Cs2TmTe3O12 [R-3m] was studied in r²SCAN, where its energy of formation equals -1.6 eV/atom.
Zr6PdZn [Pm-3] was studied in r²SCAN, where its energy of formation equals -0.2 eV/atom.
CeCu2Si2 [I4/mmm] was studied in r²SCAN, where its energy of formation equals -0.6 eV/atom.
Within r²SCAN+rVV10, Hg5Se4S [R3m] is found to have an energy of formation of -0.2 eV/atom.
As measured, MgWO4 (P2/c) has a formation enthalpy of -345.2 kcal/mol (298 K). wolframite-type MgWO4 was studied in HSE06+D3, where its energy of formation equals -2.5 eV/atom.
Within GAM, Sr2Ga3Al5 [P-4m2] is found to have an energy of formation of 0.1 eV/atom.
GdPdSbO6 [P312] was studied in r²SCAN, where its energy of formation equals -1.9 eV/atom.
Within MACE-MPA-0 (machine-learned potential), ZnBi2O4 [C2/m] is found to have an energy of formation of -1.3 eV/atom.
BaRu2Zn9 [I41/amd] was studied in r²SCANh, where its energy of formation equals -0.2 eV/atom.
Within r²SCAN, Ga2Al3SI9 [P-1] is found to have an energy of formation of -0.7 eV/atom.
When CuInS2 (I-42d) is measured, the formation enthalpy is -221.7 kJ/mol. chalcopyrite CuInS2 [I-42d] was studied in r²SCAN, where its energy of formation equals -0.6 eV/atom.
Within r²SCAN, Be2Ge2As3P [C2] is found to have an energy of formation of -0.3 eV/atom.
CrVO4 [Imma] was studied in r²SCAN+U, where its energy of formation equals -2.3 eV/atom.
Within SCAN, CaP2GeO6 [R-3] (remark: doubtful: it includes the strain energy of another functional's geometry) is found to have an energy of formation of -2.0 eV/atom.
Zr6PtSb2 [P-62m] was studied in r²SCAN, where its energy of formation equals -0.8 eV/atom.
Within r²SCAN, Na12MgZn12In4Ge16 [I-43m] is found to have an energy of formation of 0.0 eV/atom.
Ag2NiGeSe4 [Pmn21] was studied in optB88-vdW (remark: doubtful: it includes the strain energy of another functional's geometry), where its energy of formation equals -0.1 eV/atom.
In experiments on CaTe (Fm-3m), the formation enthalpy is -272.1 kJ/mol. CsCl-type CaTe was studied in SCAN, where its energy of formation equals -1.5 eV/atom.
Within HSE06+D3(BJ), Nb2MoS5Se [Cm] is found to have an energy of formation of -1.1 eV/atom.
When ScCo2 (Fd-3m) is measured, the formation enthalpy is -97.49 kJ/mol (powder, direct synthesis calorimetry). ScCo2 [Fd-3m] was studied in vdW-DF-cx, where its energy of formation equals -0.4 eV/atom.
FrRb5Zn2O5 [Cm] was studied in r²SCAN, where its energy of formation equals -1.4 eV/atom.
MgAg2PbSe4 [I-42m] was studied in LDA (remark: doubtful: it includes the strain energy of another functional's geometry), where its energy of formation equals -0.3 eV/atom.
Within r²SCAN, BaLa2Ga2As4 [P21/c] is found to have an energy of formation of -1.2 eV/atom.
RbLiCmO3 [Cmcm] was studied in r²SCAN, where its energy of formation equals -2.4 eV/atom.
Within HSE06, Rh2PdGa [I4/mmm] (remark: doubtful: it includes the strain energy of another functional's geometry) is found to have an energy of formation of -0.4 eV/atom.
BiPt2Te2 [P63/mmc] was studied in r²SCAN+rVV10, where its energy of formation equals -0.3 eV/atom.
Within r²SCAN+U, LaFe2SnO6 [P1] is found to have an energy of formation of -2.2 eV/atom.
Within r²SCAN+rVV10, Sr4Dy4AgCu2AuTe6Se6 [Pm] is found to have an energy of formation of -1.6 eV/atom.
BaTi2O5 [C2] was studied in HSE06, where its energy of formation equals -3.2 eV/atom.
HgGe3Si4As2 [C2] was studied in r²SCAN+rVV10, where its energy of formation equals 0.0 eV/atom.
Within PBEsol+D3(BJ), PbLaPSe [R3m] (remark: doubtful: it includes the strain energy of another functional's geometry) is found to have an energy of formation of -1.0 eV/atom.
Within r²SCAN, V3Ru2Au2 [I4/mmm] is found to have an energy of formation of -0.2 eV/atom.